Calculated properties

| Compound | Symmetry | System | expt. | Theory | Remark | Result |
|---|---|---|---|---|---|---|
| Si<sub>0.5</sub>Ge<sub>0.5</sub> on (001) Si with Sb substitution for either Ge or Si at the interface | - | 1.69 x 10^14 cm^-2 | - | DFT (r2SCAN) | the alloy is an ordered stand-in | segregation energy from bulk Si 0.01 eV; energy to transfer the dopant from the Si<sub>0.5</sub>Ge<sub>0.5</sub> interior to the interface -0.06 eV; partition energy in Si<sub>0.5</sub>Ge<sub>0.5</sub> relative to Si 0.06 eV |
| La<sub>2</sub>NiO<sub>4</sub> | No. 64 | neutral La-site vacancy (V<sub>La</sub>), La-rich growth conditions | - | r²SCAN+U | - | energy of formation 9.30 eV |
| L12 MnNi<sub>3</sub> | - | Pt incorporated on the Ni sublattice (Pt<sub>Ni</sub>), on 1 of 24 sublattice sites | - | r²SCAN+rVV10 | - | density of electronic states g(E) within roughly 0.4 eV on either side of the Fermi level 0.663 states/eV per atom; spin polarization near the Fermi level -24.81 %; total magnetization of the cell 44.02 Bohr magnetons; maximum atom-resolved spin moment 3.637 Bohr magnetons |
| Ba2YInTe5 | Cmc21 | (100) surface, ending in half a plane of Ba2YInTe5 over Ba2YInTe5, from the bulk band edges | - | r²SCAN+rVV10 | - | surface EA 3.72 eV |
| KScS<sub>2</sub> | No. 166 | - | - | DFT (r2SCAN) | - | m*<sub>DOS</sub> (electrons) 2.0 m₀; N<sub>c</sub> at 300 K 6.9e+19 cm⁻³; CB1–CB2 separation 1.51 eV; hole effective mass 0.74 m₀; valence-band density-of-states effective mass 1.6 m₀; effective density of states at the valence band edge at 300 K 5.1e+19 cm⁻³ |
| Tl<sub>6</sub>PuO<sub>12</sub> | No. 148 | - | - | DFT (r2SCAN) | - | plutonium 5f occupation number per atom 4.7; barycentre of the filled part of the Pu 5f band referenced to the Fermi energy -3.16 eV; oxygen 2p occupation number per atom 4.7; barycentre of the filled part of the O 2p band referenced to the Fermi energy -3.74 eV |
| BiScO4 | Cmmm | at 600 K | - | DFT (r2SCAN) | - | frequency at 50% cumulative lattice thermal conductivity 82 1/cm; frequency at 90% cumulative lattice thermal conductivity 256 1/cm |
| Zr<sub>2</sub>Ni<sub>3</sub>Sn<sub>2</sub> | No. 160 | - | - | DFT (r2SCAN) | - | interband ε<sub>2</sub> at 3 eV 16; interband ε<sub>2</sub> at 5 eV 11 |
| K<sub>2</sub>LiGdCl<sub>6</sub> | No. 225 | - | - | r²SCAN+rVV10 | - | site-resolved magnetic moment (Gd) 6.93 Bohr magnetons |
| BaCa<sub>2</sub>Si<sub>6</sub> | No. 71 | - | - | DFT (r2SCAN) | - | λ at the reflectance dip 460 nm; dip reflectivity R<sub>dip</sub> 39 % |
| β-Ga<sub>2</sub>O<sub>3</sub>/β-Al<sub>0.75</sub>In<sub>0.5</sub>Ga<sub>0.75</sub>O<sub>3</sub> heterojunction, (010) orientation, at the in-plane lattice constant of β-Al<sub>0.75</sub>In<sub>0.5</sub>Ga<sub>0.75</sub>O<sub>3</sub> | - | - | - | a dielectric-dependent hybrid + SOC | this method failed a lab check: barrier for holes | valence band offset ΔE<sub>v</sub> (positive if lower in β-Al<sub>0.75</sub>In<sub>0.5</sub>Ga<sub>0.75</sub>O<sub>3</sub>) 0.021 eV |
| K<sub>2</sub>Te | No. 129 | - | K2Te (Fm-3m): volume 45.15 Å³/atom (diffraction) | DFT (PBEsol) | - | volume per atom 40.0 Å^3/atom |
| Sr<sub>2</sub>Bi<sub>2</sub>O<sub>2</sub>Te<sub>3</sub> | No. 12 | neutral Sr-site vacancy (V<sub>Sr</sub>), Sr-rich growth conditions | - | r²SCAN+rVV10 | ends as Bi on Sr's site beside a vacancy of Bi | energy of formation 6.44 eV |
| C2H4F2O6Pb2S2 | C2/c | - | - | r²SCAN+rVV10 | - | m*<sub>DOS</sub> (electrons) 6.2 m₀; N<sub>c</sub> at 300 K 3.9e+20 cm⁻³; CB1–CB2 separation 0.00 eV; hole effective mass 2.9 m₀; valence-band density-of-states effective mass 4.2 m₀; effective density of states at the valence band edge at 300 K 2.1e+20 cm⁻³ |
| Y<sub>3</sub>Ag<sub>2</sub>Al<sub>7</sub> | No. 166 | isolated Mn impurity | - | DFT (r2SCAN) | it replaces Ag | solution enthalpy at the solid solubility limit 0.28 eV; solute-induced volume change -1.7 Å³ per solute atom; solute magnetic moment 3.6 Bohr magnetons |
| Ag<sub>2</sub>Zn<sub>4</sub>Ga | No. 12 | - | - | DFT (r2SCAN) | - | K<sub>0</sub> 89 GPa |
| AgHfGe<sub>2</sub>O<sub>7</sub> | No. 5 | - | - | DFT (r2SCAN) | - | unsigned on-site spin magnetic moment (Ag, w/ SOC) 0.46 Bohr magnetons |
| ordered Mg<sub>0.5</sub>Zn<sub>0.5</sub>O | No. 156 | n-type carriers | - | HSE06 + SOC | - | thermopower at 300 K for a doping level of 1e+18 cm⁻³ -342 μV K⁻¹; thermopower at 300 K for a doping level of 1e+19 cm⁻³ -159 μV K⁻¹; thermopower at 300 K for a doping level of 1e+20 cm⁻³ -44 μV K⁻¹ |
| face-centered cubic Ac(100) on a rhombohedral La<sub>4</sub>Ti<sub>3</sub>O<sub>12</sub>(10-14) substrate | - | - | - | r²SCAN+rVV10 | this method failed a lab check: work of separation | work per unit area to separate the interface into two free surfaces 1.45 J m⁻² |
| TiPd<sub>2</sub>Pt | No. 123 | - | - | DFT (r2SCAN) | - | bare intraband plasma frequency ħω_p 2.65 eV; lowest of the three principal unscreened plasma energies 2.54 eV; lowest plasmon energy 21.68 eV; opaque-surface solar absorptance α<sub>sol</sub> 37 %; light transmittance τ<sub>v</sub> of a 10 nm layer 8 %; width of the hyperbolic frequency range 0.00 eV |
| Ba<sub>7</sub>Ir(BO<sub>3</sub>)<sub>6</sub> | No. 148 | recoil-free γ-ray resonance absorption by iridium-193 | - | DFT (r2SCAN) | - | Ir Mössbauer isomer shift with respect to iridium metal -1.42 mm/s |
| IrPtGe2 | P21/m | - | - | DFT (r2SCAN) | - | real part ε<sub>1</sub> of the complex permittivity for 633 nm light 8.8; imaginary permittivity ε″ at 633 nm 17 |
| In<sub>7</sub>Sn<sub>2</sub> | No. 162 | Pb incorporated on the Sn sublattice (Pb<sub>Sn</sub>), on 1 of 6 sublattice sites | - | DFT (PBEsol) | - | substitution energy E<sub>sub</sub> 0.05 eV |
| Ag<sub>2</sub>SnF<sub>8</sub> | No. 12 | - | - | r²SCAN+rVV10 | - | volume per atom 13.6 Å^3/atom |
| C<sub>13</sub>H<sub>11</sub>Cl<sub>2</sub>NO<sub>4</sub> | No. 2 | - | - | r²SCAN+rVV10 | - | nearest-neighbour H–O distance 0.99 Å; nearest-neighbour H–N distance 1.05 Å; nearest-neighbour C–H distance 1.08 Å; nearest-neighbour C–O distance 1.22 Å; nearest-neighbour C–N distance 1.34 Å; closest C–C contact distance 1.36 Å |
| Nb<sub>2</sub>VSn | No. 40 | - | - | DFT (r2SCAN) | - | modulus of rigidity (G) 51.0 GPa; elastic modulus (E) 138 GPa; ν 0.35; density ρ 8.31 g/cm3; bulk modulus (K) 154 GPa; universal anisotropy index A^U 0.74 |
| Cr<sub>2</sub>Pt<sub>6</sub>B | No. 225 | - | - | DFT (r2SCAN) | - | interband ε<sub>2</sub> at 0.5 eV 72; interband ε<sub>2</sub> at 0.75 eV 45; interband ε<sub>2</sub> at 1 eV 30; interband ε<sub>2</sub> at 1.25 eV 25; interband ε<sub>2</sub> at 1.5 eV 30; interband ε<sub>2</sub> at 2 eV 31 |
| WAl<sub>5</sub> | No. 182 | n-type carriers | - | HSE06 + SOC | - | maximum PF/τ at 900 K 0.33 ×10¹⁰ W/(m K² s) |
| MgY<sub>2</sub>GeO<sub>6</sub> | No. 148 | - | - | DFT (r2SCAN) | - | average electron effective mass 2.41 m₀ |
| ZrCu4Ag | F-43m | (111) surface | - | DFT (PBEsol) | - | surface formation energy 1.84 J m⁻² |
| CoRh<sub>4</sub>CuGa<sub>2</sub> | No. 123 | - | - | DFT (r2SCAN) | - | interband ε<sub>2</sub> at 3 eV 15; interband ε<sub>2</sub> at 5 eV 5.9 |
| Sr<sub>2</sub>ScPt<sub>3</sub>As<sub>4</sub> | No. 115 | - | - | DFT (r2SCAN) | - | density of states at the Fermi level 0.29 per eV per atom |